Simulation summary

With DD-r2SCANH with spin-orbit coupling, we obtain for F6NbRb (R-3) a calculated VBM–CBM gap of 11.10 eV.
Calculations on Al3Li3S2Se4 (Pna21) with r2SCANh yield a calculated VBM–CBM gap of 4.70 eV.
Calculations on BaBrNSr (P2/m) with DFT (PBEsol) yield a calculated VBM–CBM gap of 1.10 eV.
With GW (G₀W₀@PBE), we obtain for GaP a calculated VBM–CBM gap of 2.11 eV. In experiments on it, the band gap is 2.24 eV (sphalerite, 298 K).
With HSE06 hybrid DFT, we obtain for BaLaMgO6Ta (P21/m) a calculated VBM–CBM gap of 5.62 eV.
Calculations on WMoCSi (P3m1) with AM05 yield a calculated VBM–CBM gap of 0.00 eV.
Calculations on FTl-I (P4/nmm) with HSE06 hybrid DFT yield a calculated VBM–CBM gap of 2.46 eV.
Calculations on F6In2LiSc (Fm-3m) with an optimally tuned hybrid with spin-orbit coupling yield a calculated VBM–CBM gap of 5.48 eV.
With PBEsol+D3, we obtain for ordered Sn0.25Ge0.25Si0.5O2 (Cmm2) (-1.6% isotropic strain within the (100) plane) a calculated VBM–CBM gap of 2.51 eV.
With GW (G₀W₀@r2SCAN), we obtain for HfO3Sr (Im-3) (start: r²SCAN) a calculated VBM–CBM gap of 6.12 eV. In the lab, HfO3Sr (cubic perovskite, Pm-3m) shows a band gap of 6.1 eV.
Calculations on CI3MgNS (Pmn21) with HSE06 hybrid DFT yield a calculated VBM–CBM gap of 1.46 eV.
With r2SCAN meta-GGA, we obtain for CaMgSi (Pnma) a calculated VBM–CBM gap of 0.17 eV. Experimentally, CaMgSi (Pnma) has a band gap of 0.26 eV (photoemission).
With HSE06 hybrid DFT, we obtain for AsCdLaO (P4/nmm) a calculated VBM–CBM gap of 1.84 eV.
Calculations on ClMoN (C2/m) with HSE06 hybrid DFT yield a calculated VBM–CBM gap of 0.00 eV.
Calculations on VRe2O8 (P-3m1) with HSE06 hybrid DFT yield a calculated VBM–CBM gap of 1.46 eV.
With HSE06 hybrid DFT, we obtain for AgCl4Cu (P-1) a calculated VBM–CBM gap of 1.22 eV.
Calculations on CdNa2S2 (Ibam) with r2SCAN meta-GGA yield a calculated VBM–CBM gap of 2.29 eV.
With DD-RSH-CAM, we obtain for NaCl-type HLi a calculated VBM–CBM gap of 5.09 eV.
With r2SCAN meta-GGA, we obtain for B4MoNbW2 (Amm2) a calculated VBM–CBM gap of 0.00 eV.
With DFT (PBE), we obtain for AgF4Na (I4/mcm) a calculated VBM–CBM gap of 1.52 eV.
Calculations on K3Cu3Sb2 (R-3m) with HSE06 hybrid DFT yield a calculated VBM–CBM gap of 1.82 eV.
Calculations on BiO6Pb2Ta (Amm2) with HSE06@PBE yield a calculated VBM–CBM gap of 2.51 eV.
Calculations on Ag3AsBr6 (C2/m) with r2SCAN meta-GGA yield a calculated VBM–CBM gap of 1.87 eV.
With HSE06 hybrid DFT, we obtain for AuI2 (C2/c) a calculated VBM–CBM gap of 0.99 eV.
With HSE06 hybrid DFT, we obtain for ordered AgIn0.5Ga0.5Se2 (I-4) a calculated VBM–CBM gap of 1.17 eV. Measurements on AgIn0.5Ga0.5Se2 (alloy, I-42d) find a band gap of 1.4 eV (optical transmission edge).
Calculations on O6Pb2TaZr (P4/mmm) (at 4 GPa) with optB88-vdW yield a calculated VBM–CBM gap of 0.00 eV.
Calculations on Ba2HgO6Te (I4/m) with DD-r2SCANH with spin-orbit coupling yield a calculated VBM–CBM gap of 2.36 eV.
Calculations on BN (F-43m) (at 12 GPa) with HSE06 hybrid DFT yield a calculated VBM–CBM gap of 6.00 eV. As measured, BN (cubic, F-43m) at ambient pressure has a band gap of 6.4 eV.
Calculations on CaSb2Zn2 (P-3m1) with LAK yield a calculated VBM–CBM gap of 0.25 eV. In experiments on it, the band gap is 0.26 eV (polycrystal, thermal gap from the Seebeck maximum).
Calculations on cubic AlF6K3 with HSE06 hybrid DFT yield a calculated VBM–CBM gap of 8.71 eV.
With HSE06@PBE, we obtain for rock-salt SrS (Fm-3m) a calculated VBM–CBM gap of 3.48 eV. In experiments on SrS (Fm-3m), the band gap is 4.1 eV.
Calculations on hexagonal Na3Sb with HSE06@PBE yield a calculated VBM–CBM gap of 1.03 eV. In experiments on it, the band gap is 1.1 eV (hexagonal, Na3As type, n-type).